First-principles data

- KLaTe2 in R-3m: DFT (r2SCAN) average volume per atom 39.3 A^3/atom [experimental value: volume 38.36 Å³/atom (diffraction)]
- GaAlN2 in P3m1, (0001) biaxial strain, ε = -1.2%: optB88-vdW average volume per atom 11.0 A^3/atom
- 3C-SiC in F-43m, (001) biaxial strain, ε = +1%: PBE+D3(BJ) average volume per atom 10.4 A^3/atom [experimental value: unstrained SiC (F-43m): volume 10.35 Å³/atom (diffraction)]
- SrBi2O6 in P-31m: DFT (PBE) average volume per atom 16.6 A^3/atom [experimental value: volume 15.77 Å³/atom (diffraction)]
- LiMg2MnO4 in Cmce: DFT (PBE) average volume per atom 9.4 A^3/atom
- Na2Ta4W5H11 in P2/m: DFT (r2SCAN) average volume per atom 10.6 A^3/atom
- Na2SO4 in I-4: DFT (r2SCAN) average volume per atom 14.2 A^3/atom [experimental value: Na2SO4 (Cmcm): volume 12.57 Å³/atom (diffraction)]
- Pd2Pb2Ge in Cmc21: r2SCAN+rVV10 average volume per atom 21.2 A^3/atom
- TiCu2Al in Fm-3m: PET-OMAD-S (machine-learned potential) average volume per atom 13.2 A^3/atom [experimental value: volume 13.66 Å³/atom (diffraction)]
- rutile TiO2 in P42/mnm: HSE06+D3 average volume per atom 10.1 A^3/atom [experimental value: volume 10.41 Å³/atom (diffraction)]
- Li4MgZn3As4 in P-43m: DFT (PBEsol) average volume per atom 17.6 A^3/atom
- RbBaSrCd6 in Imm2: DFT (r2SCAN) average volume per atom 31.4 A^3/atom
- MoTaCN in P4/mmm: DFT-LDA average volume per atom 10.2 A^3/atom
- Fe8Si3O16 in Cm: r2SCAN+U average volume per atom 10.3 A^3/atom
- Li2AgNbO4 in I-42m: DFT (r2SCAN) average volume per atom 12.7 A^3/atom
- Na2CoSiO4 in Pc: DFT (r2SCAN) average volume per atom 12.5 A^3/atom
- Heusler MgNi2Sb: DFT (PBEsol) average volume per atom 14.2 A^3/atom [experimental value: volume 13.84 Å³/atom (diffraction)]
- CsNa2CuO2 in I4/mmm: r2SCAN+rVV10 average volume per atom 17.3 A^3/atom
- cubic NaTaO3 in Pm-3m: DFT-LDA average volume per atom 11.9 A^3/atom [experimental value: volume 12.15 Å³/atom (diffraction)]
- Sc3Mg in P63/mmc: DFT (r2SCAN) average volume per atom 24.3 A^3/atom
- ScInN2 in R3m, under 10 GPa pressure: vdW-DF-cx average volume per atom 14.2 A^3/atom
- LuYB4 in P6/mmm: DFT (r2SCAN) average volume per atom 11.6 A^3/atom
- Ti3Ta5Ru8 in Pm-3m: DFT (PBE) average volume per atom 15.5 A^3/atom
- Hf9Zr in P-6m2: DFT (r2SCAN) average volume per atom 22.5 A^3/atom
- AlCu in Pmmn: PET-OMAD-S (machine-learned potential) average volume per atom 13.2 A^3/atom [experimental value: AlCu (C2/m): volume 14.03 Å³/atom (diffraction)]
- villiaumite (NaF), (001) biaxial strain, ε = -0.5%: PET-MAD-S 1.6+D3(BJ) (machine-learned potential) average volume per atom 11.8 A^3/atom [experimental value: unstrained NaF (Fm-3m): volume 12.44 Å³/atom (303 K, diffraction)]
- Sr2HgF6 in Immm: DFT (r2SCAN) average volume per atom 15.5 A^3/atom
- Li2GeI4 in Pnma: DFT (r2SCAN) average volume per atom 33.5 A^3/atom
- zinc-blende BeTe, under 0.5 GPa pressure: DFT (PBEsol) average volume per atom 21.9 A^3/atom
- SnTc2O6 in C2/m: DFT (r2SCAN) average volume per atom 11.0 A^3/atom
- Cs2LiSbIBr5 in Cm: PET-OMat-S (machine-learned potential) average volume per atom 41.2 A^3/atom
- TcGe in Pm-3m: DFT (r2SCAN) average volume per atom 14.0 A^3/atom